Q: What does r²SCAN+rVV10 give for AlBN₂ (Pm)?
A: The lattice parameter a is 3.122 Å, the cell length b is 2.782 Å, the unit-cell edge length c is 4.424 Å, the mass density is 2.904 g/cm³, the average nearest-neighbor distance is 1.529 Å and the β (conventional cell) is 101.7 °.

Task: estimate the rVV10 result for oxygen (P4₁2₁2) (at 6 GPa).
Answer: lattice parameter a 3.425 Å, unit-cell edge length c 8.238 Å and mass density 2.199 g/cm³
Measurements on O (solid) at ambient pressure find a density of 1.568 g/cm³ (0 K).

Q: What does r²SCAN give for CuNaTe₃Zr (Pnma)?
A: The lattice parameter a is 14.68 Å, the cell length b is 4.106 Å and the unit-cell edge length c is 11.07 Å.
As measured, it has a = 14.34, b = 4.06, c = 10.93 Å (single crystal, 113 K, single-crystal X-ray diffraction, on the paper's own axes).

Task: estimate the r²SCAN0 result for tetragonal barium peroxide.
Answer: lattice parameter a 3.793 Å and unit-cell edge length c 6.819 Å
Measurements on BaO2 (I4/mmm) find a = 5.384 Å (CaC2 type, larger face-centred tetragonal cell).

Q: What does vdW-DF3-opt2 give for AlCTa₂ MAX phase?
A: The lattice parameter a is 3.081 Å and the unit-cell edge length c is 13.882 Å.
In experiments on it, a = 3.07, c = 13.8 Å (MAX phase).

Q: What does revPBE+D3 give for rhombohedral titanium(III) fluoride?
A: The lattice parameter a is 5.413 Å and the unit-cell edge length c is 13.728 Å.
Measurements on TiF3 (R-3c) find a = 5.44, c = 13.61 Å (VF3 type).

Q: What does r²SCAN give for BeSe₂Zn (R3m)?
A: The lattice parameter a is 3.830 Å, the unit-cell edge length c is 18.84 Å, the mass density is 4.834 g/cm³, the average nearest-neighbor distance is 2.290 Å and the average distance between Se and its 4 nearest neighbours is 2.351 Å.

Task: estimate the r²SCAN result for the point defect N_C (next to 4 Ta and 2 W) in C₆Ta₅W (C2/m) (1 in 18).
Answer: lattice parameter a 10.45 Å, cell length b 3.149 Å, unit-cell edge length c 8.867 Å, mean dopant-site bond length (CN = 6) 2.321 Å and per-atom volume change ΔV/V0 0.173 %

Task: estimate the r²SCAN result for the point defect Ge_In in Al₅InSb₆ (P3m1) (1 in 4).
Answer: lattice parameter a 4.402 Å, unit-cell edge length c 21.63 Å, mean dopant-site bond length (CN = 4) 2.729 Å and per-atom volume change ΔV/V0 -0.370 %

Task: estimate the optB86b-vdW result for chalcopyrite lithium indium telluride.
Answer: lattice parameter a 6.484 Å and unit-cell edge length c 12.700 Å
Experimentally, it has a = 6.398, c = 12.46 Å.

Q: What does r²SCAN+D3 give for bismuth oxide iodate (Pca2₁)?
A: The lattice parameter a is 5.630 Å, the cell length b is 11.047 Å and the unit-cell edge length c is 5.711 Å.
Experimentally, BiO(IO3) (Pca21) has a = 5.658, b = 11.039, c = 5.748 Å (296 K, diffraction, on the paper's own axes).

Q: What does PBE give for α-GeSe (Pnma)?
A: The lattice parameter a is 11.178 Å and the unit-cell edge length c is 4.544 Å.
Experiment gives GeSe (Pnma) a = 10.818, b = 3.833, c = 4.388 Å (powder XRD, on the paper's own axes).

Task: estimate the r²SCAN+D3(BJ) result for S₃SiTl (P3̄1m).
Answer: lattice parameter a 6.322 Å, unit-cell edge length c 6.548 Å, mass density 4.816 g/cm³, average nearest-neighbor distance 2.253 Å, min. Si–1NN distance 2.126 Å and distance from Si to its farthest first-shell neighbor 2.297 Å

Q: What does r²SCAN give for AsGa₃In₃P₅ (P3m1) (+2% uniaxial strain along [1-100])?
A: The lattice parameter a is 4.094 Å, the unit-cell edge length c is 19.79 Å, the mass density is 4.590 g/cm³, the average nearest-neighbor distance is 2.428 Å, the min. P–1NN distance is 2.354 Å and the distance from P to its farthest first-shell neighbor is 2.557 Å.

Q: What does HSE06 give for Rb₂Sb₂Si (Ibam)?
A: The lattice parameter a is 7.673 Å, the cell length b is 14.68 Å, the unit-cell edge length c is 7.033 Å, the mass density is 3.711 g/cm³, the average nearest-neighbor distance is 3.046 Å and the min. Si–1NN distance is 2.604 Å.

Task: estimate the r²SCAN result for CrMn₃Ni₂ (Amm2).
Answer: lattice parameter a 4.028 Å, cell length b 2.416 Å, unit-cell edge length c 12.98 Å, mass density 8.786 g/cm³, average nearest-neighbor distance 2.413 Å and min. Mn–1NN distance 2.408 Å

Q: What does HSE06+D3 give for CO2 (R-3c)?
A: The lattice parameter a is 10.06 Å, the unit-cell edge length c is 12.41 Å, the mass density is 1.613 g/cm³ and the average nearest-neighbor distance is 1.162 Å.
Experimentally, CO2 (solid, Pa-3) has a density of 1530 kg/m³ (194 K).

Task: estimate the r²SCAN result for the point defect Si_Ga (site 1 of 3) in Al₂Ga₅Sb₇ (P1) (1 in 10).
Answer: lattice parameter a 6.166 Å, cell length b 7.530 Å, unit-cell edge length c 9.723 Å, mean dopant-site bond length (CN = 4) 2.638 Å and per-atom volume change ΔV/V0 0.782 %

Q: What does r²SCAN give for GeSe₄Sn (I4̄)?
A: The lattice parameter a is 6.051 Å, the unit-cell edge length c is 9.953 Å, the mass density is 4.622 g/cm³ and the average nearest-neighbor distance is 2.397 Å.

Task: estimate the r²SCAN result for As₃In₆NP₂ (P3m1) (+2% biaxial strain in the (0001) plane).
Answer: lattice parameter a 4.231 Å, unit-cell edge length c 20.14 Å, mass density 5.263 g/cm³, average nearest-neighbor distance 2.509 Å, min. In–1NN distance 2.162 Å and distance from In to its farthest first-shell neighbor 2.641 Å

Q: What does PBEsol give for K2H2Co3V2O10 (C2/m)?
A: The lattice parameter a is 14.95 Å, the cell length b is 5.805 Å and the unit-cell edge length c is 5.153 Å.

Q: What does r²SCAN give for dinickel boride (I4/mcm)?
A: The lattice parameter a is 4.927 Å, the unit-cell edge length c is 4.214 Å, the mass density is 8.323 g/cm³, the average nearest-neighbor distance is 2.111 Å and the average distance between Ni and its 15 nearest neighbours is 2.446 Å.
When Ni2B (I4/mcm) is measured, a = 4.989, c = 4.246 Å (CuAl2 type, X-ray powder diffraction) and the density is 8.03 g/cm³ (X-ray).

Q: What does PBEsol give for AgRh₂Y₃ (P4/mmm) (-1.5% biaxial strain in the (001) plane)?
A: The lattice parameter a is 3.361 Å, the unit-cell edge length c is 10.79 Å, the mass density is 7.909 g/cm³, the average nearest-neighbor distance is 2.943 Å, the min. Y–1NN distance is 2.903 Å and the distance from Y to its farthest first-shell neighbor is 3.402 Å.

Task: estimate the r²SCAN result for Sb substituting for Sn (site 2 of 3) in Ba2Rh3IrSn4 (P-4m2) (1 in 16).
Answer: lattice parameter a 4.615 Å, unit-cell edge length c 10.94 Å, mean dopant-site bond length (CN = 4) 2.663 Å and per-atom volume change ΔV/V0 -0.040 %

Task: estimate the HSE06 result for LaN₂OTa (Fmmm) (-1.5% biaxial strain in the (001) plane).
Answer: lattice parameter a 7.768 Å, cell length b 7.882 Å, unit-cell edge length c 8.316 Å, mass density 9.493 g/cm³, average nearest-neighbor distance 2.127 Å and min. Ta–1NN distance 2.009 Å

Q: What does HSE06 give for MnGa4 (Im-3m)?
A: The lattice parameter a is 5.658 Å.
Measurements on it find a = 5.596 Å (cubic PtHg4 type, 300 K, powder X-ray diffraction).

Task: estimate the r²SCAN result for AlCaIrTi (F4̄3m).
Answer: lattice parameter a 6.455 Å, mass density 7.585 g/cm³ and average nearest-neighbor distance 2.795 Å

Task: estimate the r²SCAN+D3 result for CsCeCdSe3 (Cmcm).
Answer: lattice parameter a 4.397 Å, cell length b 15.774 Å and unit-cell edge length c 11.433 Å
When it is measured, a = 4.388, b = 15.758, c = 11.424 Å (153 K, diffraction, on the paper's own axes).

Q: What does r²SCAN give for BaMgZrSe4 (P4/nbm) (+0.8% biaxial strain in the (001) plane)?
A: The lattice parameter a is 8.346 Å, the unit-cell edge length c is 6.641 Å, the mass density is 4.083 g/cm³, the average nearest-neighbor distance is 2.684 Å, the min. Mg–1NN distance is 2.622 Å and the distance from Mg to its farthest first-shell neighbor is 2.622 Å.

Task: estimate the r²SCAN result for CdCuGaS₃ (Cm) (-3% biaxial strain in the (001) plane).
Answer: lattice parameter a 12.47 Å, cell length b 3.733 Å, unit-cell edge length c 5.724 Å, mass density 4.710 g/cm³, average nearest-neighbor distance 2.299 Å and min. Ga–1NN distance 2.243 Å

Q: What does r²SCAN give for alpha-B (R-3m) (+1.2% biaxial strain in the (0001) plane)?
A: The lattice parameter a is 4.958 Å, the unit-cell edge length c is 12.49 Å, the mass density is 2.430 g/cm³, the average nearest-neighbor distance is 1.727 Å, the min. B–1NN distance is 1.671 Å and the distance from B to its farthest first-shell neighbor is 2.055 Å.
In the lab, unstrained B (alpha-rhombohedral, R-3m) shows a = 4.909, c = 12.57 Å (single crystal, 90 K, hexagonal setting, single-crystal X-ray diffraction). In the lab, unstrained B (β, R-3m) shows a density of 2.34 g/cm³ (single crystal, 293 K).

Task: estimate the r²SCAN result for Ca3Al3Si2TaO14 (P321).
Answer: lattice parameter a 8.021 Å and unit-cell edge length c 4.909 Å